Task: estimate the EAM (force field) result for orthorhombic MoAg₂ [Immm].
Answer: GH 33.52 GPa, aggregate Young's modulus Y (VRH) 91.91 GPa, Hill-averaged Poisson ratio 0.371, polycrystalline P-wave velocity 4.050 km/s, vt (polycrystal) 1.834 km/s and Debye temperature derived from elastic moduli 238.0 K

Task: estimate the PET-OMat-S (machine-learned potential) result for tetragonal HfTi₂N₃ [I4/mmm].
Answer: GH 147.5 GPa, aggregate Young's modulus Y (VRH) 371.4 GPa, c11 464.6 GPa, c12 198.4 GPa, c13 125.3 GPa and c33 489.0 GPa

Q: What does PET-MAD-S 1.6 (machine-learned potential) give for tetragonal NbTi₃N₄ [P4/mmm]?
A: The GH is 128.4 GPa, the aggregate Young's modulus Y (VRH) is 331.5 GPa, the c11 is 432.4 GPa, the c12 is 244.4 GPa, the c13 is 112.5 GPa and the c33 is 576.0 GPa.

Q: What does PET-OMat-S (machine-learned potential) give for tetragonal Ti₂NbC₂N [I4mm]?
A: The GH is 166.2 GPa, the aggregate Young's modulus Y (VRH) is 412.8 GPa, the c11 is 490.8 GPa, the c12 is 184.6 GPa, the c13 is 131.9 GPa and the c33 is 519.3 GPa.

Task: estimate the DFT (PBEsol) result for cubic Pb₄SeS₃ [Pm3̄m].
Answer: GH 31.38 GPa, aggregate Young's modulus Y (VRH) 79.74 GPa, frequency of the highest optical mode at Γ in the computed cell 112.0 cm⁻¹, E_mix (ref. PbSe and PbS, both Fm3̄m) 10.27 meV/atom, Hill-averaged Poisson ratio 0.271 and polycrystalline P-wave velocity 3.560 km/s

Q: What does GFN1-xTB (tight binding) give for C [Fd-3m]?
A: The GH is 508.3 GPa, the aggregate Young's modulus Y (VRH) is 1156 GPa, the c11 is 1068 GPa, the c12 is 261.2 GPa, the c44 is 593.3 GPa and the Hill-averaged Poisson ratio is 0.137.
In experiments on C (Fd-3m), the shear modulus is 534.3 GPa (diamond, Brillouin scattering), the Young's modulus is 1200 GPa (diamond, approximate value), the C11 is 1079 GPa (diamond, single crystal, 298 K, adiabatic), the C12 is 124 GPa (cubic, single crystal), the C44 is 576 GPa (diamond, 300 K) and the Poisson's ratio is 0.07 (diamond, indenter).

Q: What does PET-OMAD-S (machine-learned potential) give for tetragonal K₂HgO₂ [I4/mmm]?
A: The GH is 14.72 GPa, the aggregate Young's modulus Y (VRH) is 38.09 GPa, the c11 is 40.16 GPa, the c12 is 19.15 GPa, the c13 is 20.31 GPa and the c33 is 97.21 GPa.

Task: estimate the PET-OMat-S (machine-learned potential) result for orthorhombic NaLi₅S₃ [Imm2].
Answer: GH 18.14 GPa, aggregate Young's modulus Y (VRH) 46.61 GPa, frequency of the highest optical mode at Γ in the computed cell 437.3 cm⁻¹, E_mix (ref. Li₂S and Na₂S, both Fm3̄m) 35.01 meV/atom, Hill-averaged Poisson ratio 0.285 and polycrystalline P-wave velocity 5.999 km/s

Task: estimate the PET-OMAD-S (machine-learned potential) result for In2SbP [P-4m2].
Answer: GH 23.15 GPa, aggregate Young's modulus Y (VRH) 60.33 GPa, frequency of the highest optical mode at Γ in the computed cell 285.7 cm⁻¹, E_mix (ref. InP and InSb, both F4̄3m) 42.96 meV/atom, Hill-averaged Poisson ratio 0.303 and polycrystalline P-wave velocity 3.916 km/s

Q: What does DFT (PBEsol) give for cubic ZnO [F4̄3m] (at 1.5 GPa)?
A: The GH is 37.57 GPa, the aggregate Young's modulus Y (VRH) is 104.2 GPa, the c11 is 177.3 GPa, the c12 is 141.7 GPa and the c44 is 61.60 GPa.
When ZnO (hexagonal, P63mc) at ambient pressure is measured, the shear modulus is 45 GPa (293 K, polycrystal average from single-crystal data) and the Young's modulus is 122 GPa (polycrystal, 293 K).

Q: What does PET-OMAD-S (machine-learned potential) give for cubic AlGa₃Sb₄ [P4̄3m]?
A: The GH is 27.01 GPa, the aggregate Young's modulus Y (VRH) is 68.30 GPa, the frequency of the highest optical mode at Γ in the computed cell is 308.8 cm⁻¹, the E_mix (ref. GaSb and AlSb, both F4̄3m) is 2.856 meV/atom, the Hill-averaged Poisson ratio is 0.265 and the Vickers hardness (empirical model) is 4.078 GPa.

Task: estimate the DFT (PBEsol) result for rhombohedral RbO₃Br [R3m].
Answer: GH 12.81 GPa, aggregate Young's modulus Y (VRH) 31.46 GPa, c11 43.59 GPa, c12 12.69 GPa, c13 11.56 GPa and c33 23.06 GPa

Task: estimate the DFT (PBE) result for trigonal ScGaN₂ [P3m1].
Answer: GH 58.36 GPa, aggregate Young's modulus Y (VRH) 155.1 GPa, c11 253.0 GPa, c12 117.2 GPa and c13 111.6 GPa

Q: What does PET-OMAD-S (machine-learned potential) give for wurtzite ZnS (started as wurtzite)?
A: The GH is 35.04 GPa, the aggregate Young's modulus Y (VRH) is 91.02 GPa, the energy difference ΔE with respect to the zincblende phase is 2.23 meV/atom, the Hill-averaged Poisson ratio is 0.299, the polycrystalline P-wave velocity is 5.387 km/s and the vt (polycrystal) is 2.886 km/s.
When ZnS (P63mc) is measured, the shear modulus is 33.3 GPa (single crystal), the Young's modulus is 87.3 GPa (single crystal) and the Poisson's ratio is 0.31 (single crystal). When ZnS (phase not stated) is measured, the longitudinal speed of sound is 5.51 km/s. When ZnS (sphalerite, F-43m) is measured, the transverse speed of sound is 2.56 km/s (mean value for mineral).

Task: estimate the DFT (PBEsol) result for cubic VFeP [F4̄3m].
Answer: GH 119.0 GPa, aggregate Young's modulus Y (VRH) 305.6 GPa, c11 377.8 GPa, c12 164.0 GPa and c44 127.9 GPa

Task: estimate the DFT (PBEsol) result for Na2Te [Fm-3m] (-0.8% uniaxial strain along [110]).
Answer: GH 11.73 GPa, aggregate Young's modulus Y (VRH) 29.59 GPa, ΔE vs. the undeformed cell 0.243 meV/atom, uniaxial stress (tension positive) -0.239 GPa and Hill-averaged Poisson ratio 0.261

Q: What does PET-OMAD-S (machine-learned potential) give for L12 TiAl3 [Pm-3m]?
A: The GH is 58.82 GPa, the aggregate Young's modulus Y (VRH) is 147.0 GPa, the frequency of the highest optical mode at Γ in the computed cell is 336.8 cm⁻¹, the Hill-averaged Poisson ratio is 0.249, the polycrystalline P-wave velocity is 7.122 km/s and the vt (polycrystal) is 4.115 km/s.
Measurements on TiAl3 (I4/mmm) find a Poisson's ratio of 0.18. Measurements on TiAl3 (tI8, I4/mmm) find a shear modulus of 93 GPa (polycrystal, average of single-crystal constants). Measurements on TiAl3 (I4/mmm) find a Young's modulus of 215 GPa.

Q: What does PET-OMAD-S (machine-learned potential) give for trigonal NbZr₂CN₂ [P3m1]?
A: The GH is 145.8 GPa, the aggregate Young's modulus Y (VRH) is 365.6 GPa, the c11 is 424.3 GPa, the c12 is 137.6 GPa, the c13 is 176.7 GPa and the c33 is 395.0 GPa.

Task: estimate the PET-OMAD-S (machine-learned potential) result for B3 MgTe.
Answer: GH 9.01 GPa, aggregate Young's modulus Y (VRH) 25.16 GPa, c11 46.60 GPa, c12 37.23 GPa, c44 13.94 GPa and frequency of the highest optical mode at Γ in the computed cell 273.2 cm⁻¹

Q: What does r2SCAN meta-GGA give for monoclinic GeSi₅ [C2/m]?
A: The GH is 66.77 GPa, the aggregate Young's modulus Y (VRH) is 161.6 GPa, the Hill-averaged Poisson ratio is 0.210, the Vickers hardness (empirical model) is 10.08 GPa, the polycrystalline P-wave velocity is 7.964 km/s and the vt (polycrystal) is 4.824 km/s.

Task: estimate the SevenNet-0 (machine-learned potential) result for Zr3MoN4 [P-6m2].
Answer: GH 78.59 GPa, aggregate Young's modulus Y (VRH) 212.6 GPa, c11 321.2 GPa, c12 179.8 GPa, c13 188.1 GPa and c33 432.7 GPa

Q: What does SevenNet-0 (machine-learned potential) give for trigonal In₆Sb₂AsP₃ [P31m]?
A: The GH is 14.06 GPa, the aggregate Young's modulus Y (VRH) is 37.83 GPa, the frequency of the highest optical mode at Γ in the computed cell is 287.5 cm⁻¹, the E_mix (ref. In₂AsP and In₂SbP, both P3m1) is 1.755 meV/atom, the Hill-averaged Poisson ratio is 0.345 and the Vickers hardness (empirical model) is 2.124 GPa.

Q: What does PET-OMat-S (machine-learned potential) give for tetragonal ScGa₂AlN₄ [P4̄m2]?
A: The GH is 77.41 GPa, the aggregate Young's modulus Y (VRH) is 200.4 GPa, the c11 is 313.7 GPa, the c12 is 49.47 GPa, the c13 is 124.3 GPa and the c33 is 236.8 GPa.

Task: estimate the PET-OMAD-S (machine-learned potential) result for A7 Sb (at 2 GPa).
Answer: GH 28.24 GPa, aggregate Young's modulus Y (VRH) 72.09 GPa, c11 99.44 GPa, c12 34.36 GPa, c13 38.94 GPa and c33 67.22 GPa
When Sb (R-3m) at ambient pressure is measured, the shear modulus is 19.61 GPa (polycrystal, 298 K), the Young's modulus is 77.9 GPa (as-cast), the C11 is 101.3 GPa (single crystal, 295 K), the C12 is 30.9 GPa (single crystal, 298 K) and the C13 is 29.2 GPa (single crystal, 295 K). When Sb (trigonal, R-3m) at ambient pressure is measured, the C33 is 44.98 GPa (single crystal).